First-principles data

compound; space group; system; lab value; functional; volume [Å³/atom]
CeMgF6; #225; -; -; r²SCAN; 17.8
Mg2InGa; #123; -; -; r²SCAN; 20.6
Cs2ReCl2F4; #12; -; -; r2SCAN+rVV10; 22.4
Ca2HfTe4; #65; -; -; r²SCAN; 34.8
rock-salt SrTe; Fm-3m; -; -; PET-OMat-S (machine-learned potential); 38.0
Al2PSb; #115; at 4 GPa; -; SCAN; 23.3
Rb2PbCl6; Fm-3m; -; volume = 29.63 Å³/atom (diffraction); PBEsol; 29.4
Sr2TeOF6; #9; -; -; r²SCAN; 15.9
zinc blende aluminum monophosphide; #216; -; -; PBEsol; 20.4
Pb2ReO4F3; #1; -; -; r2SCAN+rVV10; 15.1
Th2AsP; P4/mmm; -; -; r2SCAN+D4; 23.2
lanthanum nickel borocarbide; #139; -; -; PBEsol; 11.4
CaMgH; #129; -; -; r²SCAN; 20.9
LiI; P63mc; -; LiI (Fm-3m): volume = 27.00 Å³/atom (diffraction); PBEsol; 31.8
antimony telluride iodide; #160; -; SbTeI (C2/m): volume = 34.63 Å³/atom (diffraction); r2SCAN+D4; 37.4
Tl2AgGaF6; #146; -; -; r²SCAN; 16.6
Pb2CdTeO6; #15; -; -; r²SCAN; 14.1
α-Sr2VO4; #139; -; volume = 13.22 Å³/atom (diffraction); r2SCAN+U+rVV10; 13.3
CaBe(OH)4; #88; -; -; r2SCAN+rVV10; 8.2
Lu2O2IBr; P4mm; -; -; HSEsol; 21.4
LaB2C2; P4/mbm; -; volume = 11.55 Å³/atom (diffraction); LDA; 11.1
Ba3Ga2Al3; P63/mmc; -; -; r2SCAN+rVV10; 27.7
B2AsN; #115; -; -; GFN1-xTB (tight binding); 9.6
BiRuO3; R3c; -; -; r²SCAN; 12.1